At the r²SCAN level, La₃Zn₂In (P4/mmm, no. 123) shows a spectral extent of optical hyperbolicity of 0.00 eV and an average imaginary part of the interband relative permittivity (800–2500 nm) of 33.

At the r²SCAN level, L12 YbAl₃ shows a 5d-projected local density of states at the Fermi level per eV per ytterbium atom of 0.45, a 4f-projected local density of states at the Fermi level per eV per ytterbium atom of 0.72 and a 3p-projected local density of states at the Fermi level per eV per aluminum atom of 0.19.

According to HSE, Li₂AgAsO₄ (I-42m, no. 121) has a theoretical band-gap energy of 3.2 eV.

At the HSE06, with r2SCAN's spin-orbit correction level, BaSn3S4 (Pm) shows a theoretical photodiode band gap of 1.21 eV.

According to r2SCAN+rVV10, HfTiAlB6 (P-6m2) has a net magnetic moment μ of 0.0 μB/atom.

At the r²SCAN level, Ti6In2CO (Fm-3m) shows a theoretical band-gap energy of 0.0 eV.

According to GGA-PBEsol, TiNbV2N4 (P3m1) has a bulk resistivity at room temperature of 32 μΩ·cm.

According to r²SCAN, half-Heusler ScAuSn (F-43m) (at 600 K) has a wavenumber below which modes carry 50% of the heat in a polycrystal with 100 nm grains of 56 cm^-1 and a wavenumber below which modes carry 90% of the heat in a polycrystal with 100 nm grains of 129 cm^-1.

At the r2SCAN+rVV10 level, amorphous Si34Ge33Se33 (remark: a learned potential made the glass) shows a harmonic vibrational heat capacity per unit mass at 100 K of 0.228 J g⁻¹ K⁻¹, a harmonic vibrational heat capacity per unit mass at 150 K of 0.294 J g⁻¹ K⁻¹, a harmonic vibrational heat capacity per unit mass at 200 K of 0.334 J g⁻¹ K⁻¹, a harmonic vibrational heat capacity per unit mass at 250 K of 0.359 J g⁻¹ K⁻¹, a harmonic vibrational heat capacity per unit mass at room temperature of 0.375 J g⁻¹ K⁻¹ and a harmonic vibrational heat capacity per unit mass at 400 K of 0.392 J g⁻¹ K⁻¹.

At the r2SCAN+rVV10 level, V₂O₅ (P1, no. 1) shows a G of 22.7 GPa, a Young's modulus E of 58.1 GPa, a Poisson ratio (ν) of 0.28, a density ρ of 3.28 g cm⁻³, a hydrostatic bulk modulus of 20.5 GPa and a universal elastic anisotropy index of 6.7. Experiment gives V2O5 (Pmmn) a density of 3.34 g/cm³ and a bulk modulus of 50 GPa.

According to LDA, LiCaRuGa₃ (R3m, no. 160) has a DOS within ~0.2 eV of EF of 0.625 states/eV per atom.

According to r2SCAN+rVV10, R-3m RbDyS₂ (0001) grown on Cmcm BaPdS₂ (010) has a work of separation per unit area of 0.57 J/m², a shortest distance across the interface of 3.09 Å and an interface dipole Δ of -1.54 eV.

According to r²SCAN, a cadmium dopant on a calcium site (Cd_{Ca}) in Ca₆Ag₁₆N (Im-3m, no. 229) (1 in every 12 substituted) has a substitution energy E_sub of 1.3 eV.

At the HSE level, non-crystalline Al₁₆.₆Ta₉.₇Si₈.₃O₆₅.₅ (remark: a learned potential made the glass) shows a theoretical energy gap including band tails of 4.873 eV.

At the r2SCAN+rVV10 level, NbPTe₃Se (P4/nmm, no. 129) (remark: the magnetic order is undecided) shows a maximum atomic magnetic moment μ_max of 0.10 Bohr magnetons, a μ0M of 0.01 T, an absolute DOS spin polarization at EF of 2 % and an E(lowest non-FM order) − E(FM) of 1 meV per magnetic atom.

According to r2SCAN+U, Mn₂SnO₄ (Imma, no. 74) has a stiffness coefficient c44 of 73.1 GPa, a stiffness coefficient c55 of 60.8 GPa and a stiffness coefficient c66 of 34.2 GPa.

According to r²SCAN, ScCoB₄ (Pbam, no. 55) has a phonon free energy Fph(50 K) of 95 meV per atom, a phonon free energy Fph(100 K) of 94 meV per atom, a phonon free energy Fph(200 K) of 90 meV per atom, a phonon free energy Fph(298 K) of 81 meV per atom, a phonon free energy Fph(600 K) of 22 meV per atom and a phonon free energy Fph(1000 K) of -108 meV per atom.

At the r2SCAN+rVV10 with HSE06 band edges level, the R-3c TeO₃ (0001)/R-3c Al₂O₃ (0001) heterojunction, coincidence cell 2 shows a valence band offset ΔEv (positive if lower in Al₂O₃) of -0.205 eV and a conduction band offset ΔEc (positive if lower in Al₂O₃) of -5.25 eV.

At the r²SCAN level, Sc2W3O12 (P2/c) shows a shortest W–O bond length of 1.76 Å and a shortest Sc–O bond length of 2.05 Å.

According to r2SCAN+rVV10, R-3m GeSb2Te4(0001) on R-3 ScCl3(0001) has a work of separation per unit area of 0.19 J/m², a shortest distance across the interface of 3.66 Å and an interface dipole Δ of -0.03 eV.

According to r²SCAN, ScRhPt₂ (P4/mmm, no. 123) (-2% uniaxial deformation along [100]) has a lowest zone-center optical phonon frequency (negative if imaginary) of 117.3 cm^-1.

According to r²SCAN, Hf₃Mo₂Pd (Cmmm, no. 65) has a real part ε1 of the complex permittivity for 633 nm light of -2.7 and an ε2 at 633 nm of 18.

At the r2SCAN+rVV10 level, La5Bi4Se (Immm) shows a bulk modulus K of 56 GPa.

At the revTPSS level, Fe₃Si (Fm-3m, no. 225) shows a local spin moment on Fe of 2.51 Bohr magnetons. Experiment gives it an ordered moment of 1.35 μB (DO3 ordered, for Fe, polarized neutron diffraction).

According to r²SCAN, CaAgSn (P-6m2, no. 187) has a theoretical band-gap energy of 0.0 eV.

At the r2SCAN+rVV10 level, Cmc21 Zn2PN3(100) on Cmc21 Si2N2O(110) shows a work of separation per unit area of 2.88 J/m², a shortest distance across the interface of 1.78 Å and an interface dipole Δ of -1.35 eV.

At the strained cells' levels (r2SCAN, without spin-orbit coupling) level, Hf₂ZrN₄ (C2/m, no. 12) (temperature: 600, bands: hse06, carriers: electrons, doping: 19) shows a CBM deformation potential E_def of 5.6 eV.

At the r²SCAN level, Mo4Fe3 (P6/mmm) shows a bulk modulus K of 218 GPa.

At the r²SCAN level, ordered Hf₀.₅Zr₀.₅Cu (P4/mmm, no. 123) shows a shortest Hf–Cu bond length of 2.74 Å and a shortest Zr–Cu bond length of 2.89 Å.

At the r2SCAN+U level, Sr₂YFe₂AlO₇ (Ima2, no. 46) shows a net magnetic moment μ of 0.0 μB/atom.

At the HSE level, Mg₂AlBiO₆ (R3, no. 146) ((0001) plane strained biaxially by +1.6%) shows a theoretical band-gap energy of 3.1 eV.

According to r2SCAN with HSE06 band edges, a nitrogen dopant on an oxygen site (N_{O}) in rhombohedral LaOF (R-3m, no. 166) has a FWHM at room temperature of the luminescence from electron capture by a centre of charge 0 of 0.62 eV.